Calculations on ε-Ti2N (No. 136) (+0.8% uniaxial strain parallel to [110]) with CHGNet 0.3.0 (machine-learned potential) yield a volume of 12.4 Å³ per atom. In the lab, unstrained Ti2N (P42/mnm) shows a volume of 12.37 Å³/atom (diffraction). With r2SCAN+U, we obtain for Pb2Mn7O9 (Imm2) a calculated least direct gap of 1.44 eV. Calculations on scacchite (MnCl2) (No. 166) with r2SCAN+U yield a volume of 24.2 Å³ per atom. With AMSET in r2SCAN with spin-orbit coupling, we obtain for AlAuTe2 (No. 72) (temperature: 300, carriers: electrons, doping: 19) a mobility of electrons at 300 K by AMSET of 696 cm²/(V s), a Seebeck coefficient with 10¹⁹ electrons per cm³ at 300 K by AMSET of -166 μV/K and a peak power factor with electrons at 300 K by AMSET of 11.9 μW/(cm K²). Calculations on LaMnO6H2 (No. 22) with r2SCAN meta-GGA yield a density of 3.75 g/cm³, an energy above competing phases of 158 meV/atom and a cohesive energy of 4.64 eV/atom. Calculations on Pd3Sc4Si5 (No. 6) with r2SCAN meta-GGA yield a volume of 16.4 Å³ per atom. Calculations on Zn3NiLa2 (No. 8) with GGA-PBE yield a density of 6.91 g/cm³, an energy above competing phases of 28 meV/atom, a cohesive energy of 3.11 eV/atom and a states at Fermi level of 0.66 per eV per atom. With r2SCAN meta-GGA, we obtain for Nd3Si2C2 (No. 65) (remark: 4f levels left out) a calculated band gap of 0.00 eV. With HSE06 hybrid DFT, we obtain for NiK2As2 (No. 63) a calculated band gap of 1.41 eV. With GGA-PBEsol, we obtain for ordered Sn0.5Si0.5O2 (No. 82) a bulk modulus of 19 GPa. Calculations on FeAs2 (Pnnm) with PET-OMAD-S+D3(BJ) (machine-learned potential) yield a volume of 14.3 Å³ per atom. Experimentally, FeAs2 (Pnnm) has a volume of 15.19 Å³/atom (diffraction). Calculations on WSn2ZnBa4O12 (No. 123) with HSE06 hybrid DFT yield a calculated band gap of 2.80 eV. Calculations on RhBiS (No. 198) with r2SCAN+D4 yield a mean electron effective mass of 0.94 electron masses. With r2SCAN+rVV10, we obtain for PdBaF4 (No. 140) a density of 5.20 g/cm³, an energy above competing phases of -2 meV/atom and a cohesive energy of 4.54 eV/atom. Measurements on it find a density of 5.17 g/cm³ (KBrF4 type, pycnometry). With r2SCAN meta-GGA, we obtain for ScGa (P4/mmm) a volume of 18.6 Å³ per atom. Measurements on ScGa (Cmcm) find a volume of 19.98 Å³/atom (diffraction). With r2SCAN+rVV10, we obtain for AlBe2F7 (No. 4) a lowest optical vibration at Γ of 59 cm⁻¹ and a highest vibration at Γ, with the longitudinal shift of 970 cm⁻¹. With GGA-PBE, we obtain for ordered Cs0.5Rb0.5Au (No. 122) a density of 3.84 g/cm³, an energy above competing phases of 105 meV/atom and a cohesive energy of 2.09 eV/atom. Calculations on VNb2N3 (No. 187) with GGA-PBEsol yield a volume of 9.9 Å³ per atom. Calculations on MnBaO2 (No. 15) with r2SCAN+U yield a density of 5.44 g/cm³ and an energy above competing phases of 62 meV/atom. With PBEsol+DMFT at 600 K with a fixed double counting, we obtain for RhCoFe2 (No. 225) (double counting: fixed, kelvin: 600) a magnetic ions' share of the states at the poorer edge of the gap by DMFT, taken as 0 if there is no gap or a wide band sets it of 0.0 %. Calculations on MgPH2Br (P2221) with G0W0 from r2SCAN yield a calculated excess of the least direct gap over the band gap by G0W0, before the exciton of 0.00 eV. With r2SCAN, for the best-conducting or the mean polarisation, we obtain for Ca2Pt2Al (C2/c) an energy of the lowest plasmon for the best-conducting or the mean polarisation of 9.44 eV. With GGA-PBEsol, we obtain for Mg3Sb2 (No. 164) ((0001) biaxial strain, ε = -3%) a lowest optical phonon at the zone centre (negative if imaginary) of 81.04 cm⁻¹. With r2SCAN meta-GGA, we obtain for CuBa2LiAs2 (No. 187) an electron mass in the lightest direction of 1.06 mₑ, an electron mass in the heaviest direction of 6.23 mₑ, a density-of-states mass of the electrons of 3.18 mₑ, an electrons' distance to the next band at their edge of 0.11 eV, an electrons' least distance to the next band, among the states near their edge of 0.11 eV and a hole mass in the lightest direction of 0.25 mₑ. Calculations on TaTi2C3 (No. 164) with optB86b-vdW yield a volume of 10.5 Å³ per atom. With GGA-PBEsol, we obtain for AlCuTi2 (No. 123) a lowest optical phonon at the zone centre (negative if imaginary) of 159.7 cm⁻¹, a resistivity from phonons at 300 K (in the basal plane) of 24.78 μΩ cm, a resistivity from phonons at 300 K (along c) of 43.12 μΩ cm, an electron-phonon coupling constant λ of 0.343 and an electrons' mean free path at 300 K of 4.954 nm. With GGA-PBEsol, we obtain for KYS2 (R-3m) a lowest optical phonon at the zone centre (negative if imaginary) of 106.5 cm⁻¹, a mean lattice thermal conductivity at 300 K of 4.912 W/(m K), a lattice thermal conductivity across the c axis at 300 K of 5.930 W/(m K), a lattice thermal conductivity along the c axis at 300 K of 2.877 W/(m K) and a mean lattice thermal conductivity at 300 K with a single isotope of each element of 4.951 W/(m K). With GGA-PBEsol, we obtain for zinc-blende GaAs (F-43m) a mean electron effective mass of 0.02 electron masses. Experiment gives it an electron mass of 0.067 m_e (cubic, 300 K). Calculations on the (100) Si3GeSn2 surface (No. 44) (film thickness: 8.2 Å, termination: H) with GGA-PBEsol yield a distance between the film's outermost nuclei other than H of 6.410 Å and a shortest distance between two atoms other than H of 2.341 Å. Calculations on RbAuF2 (I4/mcm) with r2SCAN meta-GGA yield a density of 6.61 g/cm³, an energy above competing phases of 116 meV/atom and a cohesive energy of 3.30 eV/atom. Calculations on RuTh (No. 221) with r2SCAN+rVV10 yield a net magnetic moment of 0.00 μB per atom. With r2SCAN meta-GGA, we obtain for beta-cristobalite SiO2 (No. 122) (+2% strain along [001], no Poisson relaxation) a hole mass (harmonic mean over directions) of 2.952 m_e.